monoclinic Tl₂Ag₂SeS [P2₁/m, monoclinic], superlattice with a 2 + 2 repeat by HSE → V/N 25.5 Å³/atom
cubic VPt [Pm3̄m, cubic] by GGA-PBEsol → V/N 14.6 Å³/atom [measured: VPt (P4/mmm): volume = 14.08 Å³/atom (diffraction)]
rhombohedral Ca₄SrTe₅ [R3̄m, rhombohedral] by r²SCAN → V/N 33.6 Å³/atom
hexagonal dizirconium silicide [P6₃/mmc, hexagonal] by GGA-PBEsol → V/N 18.4 Å³/atom [measured: Zr2Si (I4/mcm): volume = 19.29 Å³/atom (diffraction)]
trigonal MgCd₂Te₃ [P3m1, trigonal] by r²SCAN → V/N 34.8 Å³/atom
AgIn(Te₁₋ₓSₓ)₂ (x = 0.9) [I4̄2d, tetragonal], random substitutional alloy by r2SCAN+rVV10 → V/N 25.0 Å³/atom
C15 ZrZn2 [Fd-3m] by optB86b-vdW → V/N 16.4 Å³/atom [measured: volume = 16.86 Å³/atom (diffraction)]
monoclinic NdYb₃S₆ [P2₁/m, monoclinic] by r2SCAN+rVV10 → V/N 22.7 Å³/atom